B4RuTa3 (space group Immm) by PBE => magnetic moment 0.00 μB/atom
AgAu3 (space group I4/mmm) by r2SCAN => magnetic moment 0.00 μB/atom
GeSiV (space group I4mm), at the lattice parameters of WGeSi by revPBE => calculated VBM–CBM gap 0.00 eV
rhombohedral AlLaO3 (space group R-3c), at p = 3 GPa by HSE06@PBE => calculated minimum direct band gap 5.925 eV [experiment: AlLaO3 (R-3c) at ambient pressure: band gap 5.6 eV (single crystal, optical measurement)]
KSrBi (space group P4/nmm) by r2SCAN => ion-clamped dielectric constant 6.10
CaCu2S2 (space group P-3m1) by r2SCAN => calculated minimum direct band gap 1.62 eV
Fe3La2MnSi4 (space group C222) by r2SCAN => magnetic moment 0.64 μB/atom
Al2SeS (space group R3m) by PET-OMAD-S+D3(BJ) (machine-learned potential) => lowest zone-center optical phonon frequency (negative if imaginary) 70.54 cm⁻¹, average lattice thermal conductivity at 300 K 14.10 W/mK, κph(300 K) perpendicular to the c axis 19.82 W/mK, c-axis phonon thermal conductivity κph at T = 300 K 2.654 W/mK, direction-averaged lattice contribution to the thermal conductivity at 300 K with every element isotopically pure 14.74 W/mK
Cl4MnTl (space group R-3) by r2SCAN => theoretical density 4.11 g/cm^3, energy above the convex hull of competing phases 6 meV atom⁻¹, cohesive energy (E_coh) 3.06 eV per atom
2H-AlN, at p = 10 GPa by PBEsol => elastic tensor component C33 381.5 GPa, elastic tensor component C44 114.2 GPa, ν (Hill average) 0.286, polycrystalline longitudinal elastic wave velocity vl 10.84 km/s, transverse wave speed cT in a polycrystalline solid 5.931 km/s, ΘD (elastic) 914.0 K [experiment: AlN (P63mc) at ambient pressure: Poisson's ratio 0.24 (ceramic, 298 K, hot-pressed), transverse speed of sound 6.27 km/s (ceramic, hot pressed, 1% porosity), Debye temperature 966 K (single crystal, from elastic constants, average of measured single-crystal elastic constants); AlN (wurtzite, P63mc) at ambient pressure: C33 395 GPa, C44 125 GPa (298 K), longitudinal speed of sound 10127 m/s]
B3Co2Ni (space group P21/m) by r2SCAN => theoretical density 7.54 g/cm^3, energy above the convex hull of competing phases -7 meV atom⁻¹, cohesive energy (E_coh) 5.73 eV per atom, total DOS at the Fermi energy 0.24 per eV per atom
LiTe2Zr (space group R-3m) by HSE06 => calculated VBM–CBM gap 0.00 eV